{"formula": "MnPtCu2", "sg": "I4/mmm", "case": "(100) surface, 7.4 Å film", "xc": "hybrid DFT (HSE06)", "work function [eV]": 4.18}
{"formula": "Zn₄Ga₃", "sg": "Immm, #71", "xc": "DFT (r2SCAN)", "C_abs/V of a small sphere in water (400–700 nm) [μm²/μm³]": 3.7, "C_abs/V of a small sphere in water (700–1350 nm) [μm²/μm³]": 0.93}
{"formula": "La2ZnCu", "sg": "Amm2", "xc": "PET-OMat-S (machine-learned potential)", "bulk modulus [GPa]": 43}
{"formula": "YNiSb", "sg": "F-43m", "case": "121Sb Mössbauer spectrum", "xc": "DFT (r2SCAN)", "δIS (Sb, rel. to InSb) [mm/s]": 2.15, "Sb quadrupole coupling constant [mm/s]": 0.00}
{"formula": "Sc₃HfPd₄", "sg": "R3̄m, #166", "xc": "DFT (r2SCAN)", "unscreened Drude plasma energy [eV]": 5.10, "minimum unscreened plasma energy over polarizations [eV]": 4.76, "lowest plasmon excitation energy [eV]": 11.10, "plasmonic quality factor −ε1/ε2 at 633 nm": 0.81, "αs (opaque sample) [%]": 39, "VLT (10 nm film) [%]": 58}
{"formula": "TaNb₂N", "sg": "Cmmm, #65", "case": "on the lattice of TaCr2N", "xc": "SevenNet-l3i5 (machine-learned potential)", "remark": "doubtful: it relaxed to a cell whose proportions differ from the given one's by over 8%", "lowest zone-centre optic mode frequency (negative when imaginary) [cm^-1]": 161.1}
{"formula": "RuZn₃", "sg": "I4/mmm, #139", "xc": "DFT (r2SCAN)", "ε2^inter(0.5 eV)": 36, "ε2^inter(0.75 eV)": 24, "ε2^inter(1 eV)": 21, "ε2^inter(1.25 eV)": 24, "ε2^inter(1.5 eV)": 25, "ε2^inter(2 eV)": 16}
{"formula": "Sc₂Os₅B₄", "sg": "Pbam, #55", "xc": "DFT (r2SCAN)", "C44 [GPa]": 170, "C55 [GPa]": 176, "C66 [GPa]": 136}
{"formula": "Cs₂GaNpBr₆", "sg": "C2/m, #12", "xc": "r2SCAN+U", "total magnetic moment per atom [Bohr magnetons per atom]": 0.40}
{"formula": "La₆Se₅S", "sg": "C2/m, #12", "xc": "r2SCAN+rVV10", "V/N [Å³ per atom]": 27.6}
{"formula": "V₃Cr₂Ni", "sg": "P4/mmm, #123", "xc": "DFT (r2SCAN)", "⟨V_Bader⟩(V) [Å^3]": 11.1, "⟨V_Bader⟩(Cr) [Å^3]": 13.7, "⟨V_Bader⟩(Ni) [Å^3]": 14.7}
{"formula": "Ba3Sr2Au3", "sg": "Cm", "xc": "DFT (r2SCAN)", "minimum Sr–Au interatomic distance [Å]": 3.09, "minimum Ba–Au interatomic distance [Å]": 3.17}
{"formula": "RbAu₃Tl₄", "sg": "P4/mmm, #123", "xc": "DFT (r2SCAN)", "wavelength of the reflectance dip [nm]": 540, "minimum reflectance of the dip [%]": 48}
{"formula": "ordered In₀.₂Ga₀.₈P", "sg": "R3m, #160", "case": "-2% uniaxial strain along [0001]", "xc": "DFT (r2SCAN)", "lowest zone-centre optic mode frequency (negative when imaginary) [cm^-1]": 49.02, "mean electronic dielectric constant ε∞": 9.450, "zero-frequency electronic refractive index (directional average)": 3.074}
{"formula": "Ga₈As₇N", "sg": "F4̄3m, #216", "xc": "DFT (r2SCAN)", "4s orbital population per Ga atom (occupied states)": 1.0, "barycentre of the filled part of the Ga 4s band referenced to the Fermi energy [eV]": -7.08, "4p orbital population per Ga atom (occupied states)": 1.7, "barycentre of the filled part of the Ga 4p band referenced to the Fermi energy [eV]": -4.20, "4s orbital population per As atom (occupied states)": 1.4, "barycentre of the filled part of the As 4s band referenced to the Fermi energy [eV]": -11.00}
{"formula": "Mg₃Cd₂ZnSe₆", "sg": "P4̄m2, #115", "xc": "rev-vdW-DF2", "theoretical direct band gap [eV]": 1.468}
{"formula": "ordered Ba₀.₅Sr₀.₅O", "sg": "P4/mmm, #123", "xc": "DFT (r2SCAN)", "average QTAIM charge of Ba [e]": 1.46, "average QTAIM charge of Sr [e]": 1.55, "average QTAIM charge of O [e]": -1.51}
{"formula": "Y₃Pd₅", "sg": "Cmcm, #63", "xc": "DFT (r2SCAN)", "average QTAIM charge of Y [e]": 1.73, "average QTAIM charge of Pd [e]": -1.04}
{"formula": "Mn3B7O13Br", "sg": "F-43c", "expt.": "Mn3B7O13Br (Pca21): volume 9.70 Å³/atom (diffraction)", "xc": "r2SCAN+U", "V/N [Å³ per atom]": 9.6}
{"formula": "Rh2UO6", "sg": "P42/mnm", "xc": "r2SCAN shifted to the HSE06 gap", "ordinary refractive index at 589 nm": 3.14, "refractive index at 589 nm for light polarized along c": 3.13}
{"formula": "CdInSbSe", "sg": "R3m, #160", "case": "conduction electrons", "xc": "r2SCAN + spin-orbit coupling", "remark": "The undoped crystal's own electrons and holes change the coefficient by 10 μV/K or more up to 10¹⁸ per cm³ at 300 K, up to 10¹⁹ at 600 K and up to 10¹⁹ at 900 K, and the second set's often at heavier doping and lower temperature too. Those values hang on the gap, and on giving electrons and holes the same relaxation time. r2SCAN usually makes a gap too narrow. HSE06 gives these bands a gap of 0.18 eV", "peak thermoelectric power factor per relaxation time at 900 K for a thermopower magnitude of 100 μV/K or more [×10¹⁰ W/(m K² s)]": 5.0}
{"formula": "BiFe₂SbO₈", "sg": "Imm2, #44", "xc": "r2SCAN+U", "total magnetic moment per atom [Bohr magnetons per atom]": 0.00}
{"formula": "NaAgRuF₆", "sg": "P3̄1c, #163", "xc": "DFT (r2SCAN)", "on-site magnetic moment m_Ru [μ_B]": 1.18}
{"formula": "BaCoGa₃", "sg": "Pm3̄m, #221", "xc": "DFT (r2SCAN)", "Vzz at the Co nucleus [×10²¹ V/m²]": -0.73, "EFG asymmetry (Co)": 0.00, "Co NQCC (absolute value) [MHz]": 7.42, "highest NQR transition frequency for Co [MHz]": 1.59, "Vzz at the Ga nucleus [×10²¹ V/m²]": -15.9, "EFG asymmetry (Ga)": 0.00}